First-principles data

We ran r2SCAN on Ti5Te4 in I4/m, tetragonal and found that its volume is 23.2 Å³/atom. In experiments on Ti5Te4 (I4/m), the volume is 21.65 Å³/atom (diffraction).
We ran r2SCAN on V2Mo8Al in C2/m, monoclinic and found that its volume is 15.1 Å³/atom.
We ran r2SCAN on YAgGa6 in P4/mmm, tetragonal and found that its volume is 19.1 Å³/atom.
When TiGa2Sn2 in Pmmn is calculated with r2SCAN, the volume is 21.2 Å³/atom.